Simulation summary

C₁₃H₁₆N₂O₅ [#2] by r²SCAN+rVV10 -> me* at 7° from a 25 m₀
ordered NaAlSe₀.₅S₁.₅ [#5] by r²SCAN -> effective mass mn* for electrons 11° away from [101̄] 0.32 m₀, conduction-band effective mass normal to that direction 0.29 m₀
RbAuI₂ [#166] by r²SCAN+rVV10 -> electron mass m* in the basal (ab) plane 0.78 m₀, me* along c 0.35 m₀
Ag₃Al₂F₉ [#167] by r²SCAN -> electron mass m* in the basal (ab) plane 0.50 m₀, me* along c 0.53 m₀
TlBi₂ScO₆ [#146] by r²SCAN -> electron mass m* in the basal (ab) plane 2.2 m₀, me* along c 1.1 m₀
FeSCl₇ [#14] by r²SCAN+U+rVV10 -> effective mass mn* for electrons 16° away from [101̄] 7.4 m₀, electron effective mass along the b axis 18 m₀
CsTlSiSe₂S [#12] by r²SCAN+rVV10 -> electron effective mass along [101̄] 0.68 m₀, electron effective mass along a direction 20° from the reciprocal axis c* 1.2 m₀, electron effective mass along the b axis 1.4 m₀
ordered Cs₀.₅Na₂.₅Sb [#71] by r²SCAN+rVV10 -> electron effective mass along the b axis 0.16 m₀, me* along c 0.16 m₀, electron effective mass along a 0.18 m₀
Ce2O2IBr [P4mm] by r²SCAN+U -> electron mass m* in the basal (ab) plane 1.9 m₀
RuBrCl3 [C2/m] by r²SCAN+rVV10 -> electron effective mass me* at 2° from c 1.9 m₀, electron effective mass along the b axis 3.9 m₀, electron mass in a direction 2° away from the perpendicular to the b–c plane 7.2 m₀
Tl₂Fe(SeO₃)₂ [#12] by r²SCAN+U+rVV10 -> electron effective mass along the b axis 0.42 m₀, me* at 9° from a 0.77 m₀, electron effective mass along a direction 9° from the reciprocal axis c* 1.7 m₀
YAtBr2 [C2/m] by r²SCAN+rVV10 -> effective mass mn* for electrons 4° away from [101̄] 2.2 m₀, conduction-band effective mass normal to that direction 0.69 m₀
strontium metavanadate (SrV₂O₆) [#15] by r²SCAN -> electron effective mass me* at 3° from c 1.7 m₀, electron effective mass along the b axis 4.7 m₀, electron mass in a direction 3° away from the perpendicular to the b–c plane 12 m₀
C₅H₅BF₄KNO [#57] by r²SCAN+rVV10 -> me* along c 9.8 m₀, electron effective mass along the b axis 22 m₀
NaTmS2 [R-3m] by r²SCAN -> electron mass m* in the basal (ab) plane 0.48 m₀, me* along c 0.73 m₀
(C₆H₈N₂)(C₆I₂F₄) [#2] by r²SCAN+rVV10 -> electron effective mass me* (11° off the b-axis) 2.5 m₀, electron mass in a direction 15° away from the perpendicular to the b–c plane 3.5 m₀
Cs₃NpS₄ [#65] by r²SCAN+rVV10 -> me* along c 2.2 m₀, electron effective mass along the b axis 8.8 m₀, electron effective mass along a 39 m₀
Sr₂HfO₄ [#138] by r²SCAN -> electron mass m* in the basal (ab) plane 0.40 m₀, me* along c 4.8 m₀
W₂O₃(PO₄)₂ [#11] by r²SCAN -> electron effective mass along the b axis 3.7 m₀, effective mass mn* for electrons 11° away from [101] 26 m₀
BaMgMoF₇ [#14] by r²SCAN+U -> electron effective mass along a 49 m₀
cadmium diarsenide (CdAs₂) [#33] by r²SCAN+rVV10 -> electron effective mass along the b axis 0.23 m₀, me* along c 0.25 m₀, electron effective mass along a 0.31 m₀ [experiment: CdAs2 (I4122): electron mass 0.58 m_e (in the basal plane, cyclotron resonance), electron mass 0.15 m_e (along c, cyclotron resonance)]
ordered Ba₀.₈Ca₀.₂S [#166] by r²SCAN+rVV10 -> electron mass m* in the basal (ab) plane 0.44 m₀, me* along c 0.49 m₀
RhPTe [Pca21] by r²SCAN -> electron effective mass along a 0.97 m₀, electron effective mass along the b axis 1.2 m₀, me* along c 1.2 m₀
TaNb3S6 [P6322] by r²SCAN -> electron mass m* in the basal (ab) plane 0.95 m₀, me* along c 0.59 m₀